First-principles data

Ba$_{4}$Sc$_{2}$Hf$_{2}$O$_{11}$ (P4/mmm, tetragonal) by HSE06 hybrid DFT → calculated direct band gap 3.22 eV, theoretical density 6.79 g/cm^3, E$_{compound}$ − E$_{competing}$ phases 23 meV atom⁻¹
CuH$_{10}$C$_{10}$P$_{2}$O$_{2}$I (C2, monoclinic) by r2SCAN+rVV10 → calculated direct band gap 2.69 eV, calculated E$_{g}$^SOC 2.25 eV
Sr$_{2}$MgSe$_{2}$F$_{2}$ (I4/mmm, tetragonal) by HSE06 hybrid DFT → calculated direct band gap 3.55 eV, calculated E$_{g}$^SOC 3.33 eV
MoF$_{4}$ (C2/c, monoclinic) by r2SCAN+U+rVV10 → calculated direct band gap 2.23 eV
C$_{9}$H$_{21}$P (P$\bar{1}$, triclinic) by HSE06 hybrid DFT → calculated direct band gap 5.84 eV, calculated E$_{g}$^SOC 5.62 eV
thortveitite-type Sc$_{2}$Ge$_{2}$O$_{7}$ by HSE06 hybrid DFT → calculated direct band gap 6.36 eV
SrCuO2 (Cmcm) by HSE06 hybrid DFT → calculated direct band gap 3.49 eV; vs measured: optical gap 1.42 eV (roughly, for light polarised along the Cu–O chains, at 300 K, by optical absorption and photoreflectance, on a single crystal)
Sr2PaNpO6 (P21/c) by r2SCAN+U → calculated direct band gap 0.92 eV, calculated E$_{g}$^SOC 0.62 eV